{"compound": "Fe(Sn1−xZrx)2 (x = 0.25)", "space_group": "#140", "system": "random mixed crystal", "method": "r2SCAN", "average volume per atom [Å^3/atom]": 19.1}
{"compound": "Sc4NiIr2Zn", "space_group": "R-3m", "method": "r2SCAN", "average volume per atom [Å^3/atom]": 16.8}
{"compound": "HfSn3O8", "space_group": "C2/m", "method": "r2SCAN", "average volume per atom [Å^3/atom]": 12.2}
{"compound": "CuAu3GaAl", "space_group": "P21/m", "method": "r2SCAN", "average volume per atom [Å^3/atom]": 16.1}
{"compound": "orthorhombic RuCo3O8", "space_group": "#71", "method": "r2SCAN", "average volume per atom [Å^3/atom]": 9.0}
{"compound": "cubic GaIrFeTi", "space_group": "#216", "method": "rMS-RPBEl", "average volume per atom [Å^3/atom]": 13.3}
{"compound": "monoclinic Re2AgO2F6", "space_group": "#12", "method": "r2SCAN", "average volume per atom [Å^3/atom]": 14.3}
{"compound": "trigonal Nb4Ra5O15", "space_group": "#164", "method": "r2SCAN", "average volume per atom [Å^3/atom]": 15.1}
{"compound": "tetragonal Al2AuFe", "space_group": "#123", "method": "r2SCAN", "average volume per atom [Å^3/atom]": 13.9}
{"compound": "CdHg3Zn3Te7", "space_group": "R3m", "system": "-1.2% biaxial strain in the (0001) plane", "method": "r2SCAN", "average volume per atom [Å^3/atom]": 31.9}
{"compound": "monoclinic Mo3Cu2YbO12", "space_group": "#11", "method": "r2SCAN+U", "average volume per atom [Å^3/atom]": 13.5, "experimental value": "volume = 13.51 Å³/atom (diffraction)"}
{"compound": "Tl3NpF7", "space_group": "Cm", "method": "r2SCAN+U", "average volume per atom [Å^3/atom]": 20.4}